Computed values

Task: estimate the r²SCAN+rVV10 with HSE06 band edges result for Sb on Se's site in Ba2TeSe2 [I4/mmm] (remark: further charges may be stable).
Answer: unpaired electrons (charge +3) 0.00, unpaired electrons (charge +1) 2, unpaired electrons (charge 0) 1 and unpaired electrons (charge -1) 0.00

Task: estimate the r2SCAN result for Ca3Si2 [P4/mbm, #127].
Answer: volume 26.3 Å³/atom

Q: What does r2SCAN give for AgRu(PO4)2 [C2/m, #12] (remark: without LO-TO splitting)?
A: The highest zone-center phonon is 1140 cm-1.

Task: estimate the LDA result for Sc2AgCu [Cmcm].
Answer: density of states within about 0.4 eV of the Fermi level 0.928 states/eV per atom

Task: estimate the r²SCAN+rVV10 result for CsInAl2I8 [R-3, #148].
Answer: volume 43.4 Å³/atom

Q: What does r²SCAN+rVV10 give for Ba5SrAs4 [Immm]?
A: The states at the Fermi level is 0.020 per eV per atom.

Q: What does r²SCAN+SOC give for electrons in NbSe2Cl2 [P-1] (remark: The undoped crystal's own electrons and holes change the coefficient by 10 μV/K or more up to 10¹⁸ per cm³ at 900 K, and the second set's often at heavier doping and lower temperature too. Those values hang on the gap, and on giving electrons and holes the same relaxation time. r2SCAN usually makes a gap too narrow. HSE06 gives these bands a gap of 1.87 eV)?
A: The Seebeck coefficient at 900 K (doping 1e+18 per cm³) is -592 μV/K, the Seebeck coefficient at 900 K (doping 1e+19 per cm³) is -551 μV/K, the Seebeck coefficient at 900 K (doping 1e+20 per cm³) is -355 μV/K and the Seebeck coefficient at 900 K (doping 1e+21 per cm³) is -153 μV/K.

Task: estimate the r2SCAN result for MnNi5Si [P4/mmm, #123].
Answer: nearest neighbours (Ni–Si) 2.26 Å, nearest neighbours (Mn–Ni) 2.52 Å and nearest neighbours (Ni–Ni) 2.52 Å

Q: What does r2SCAN give for a-Hf0.6La0.4O1.54N0.17 deposited on GaAs (remark: a learned potential made the glass; this method failed its lab check)?
A: The insulator density is 7.912 g/cm³ and the insulator's optical permittivity is 4.410.

Task: estimate the r²SCAN+rVV10 result for chalcopyrite silver gallium telluride.
Answer: bulk modulus 49 GPa
When it is measured, the bulk modulus is 41.21 GPa (powder).

Task: estimate the r2SCAN result for Co2Rh3Ir3 [Immm].
Answer: mean Bader basin volume (Co) 9.9 Å³, mean Bader basin volume (Rh) 13.3 Å³ and mean Bader basin volume (Ir) 15.4 Å³

Task: estimate the HSE06 result for ThS2Cl2 [C2/m, #12].
Answer: computed least direct gap 3.02 eV, computed band gap with spin-orbit coupling 2.98 eV and computed least direct gap with spin-orbit coupling 3.02 eV

Q: What does r2SCAN give for Be on Ga's site next to Hf on Ga's site in beta-Ga2O3 [C2/m]?
A: The binding energy (positive if they attract) (Be_Ga(0) + Hf_Ga(+1) → Be_Ga–Hf_Ga(+1)) is 0.19 eV and the binding energy (positive if they attract) (Be_Ga(-1) + Hf_Ga(+1) → Be_Ga–Hf_Ga(0)) is 0.60 eV.

Task: estimate the HSE06 result for KYTe2 [R-3m, #166].
Answer: volume 35.7 Å³/atom

Q: What does r2SCAN give for HfAlTiLaOx glass (Hf:Al:Ti:La = 61:24:10:5) (remark: a learned potential made the glass)?
A: The static dielectric constant is 16.922.

Task: estimate the r2SCAN result for Sc3Pd2CuAl3 [P-62m, #189] (remark: metallic, and in good metals electrons carry most of the heat).
Answer: bulk over shear modulus 2.20, longitudinal sound speed 5.87 km/s, transverse sound speed 3.12 km/s, mean sound speed 3.49 km/s, Debye temperature 403 K and minimum lattice thermal conductivity 1.0 W/(m K)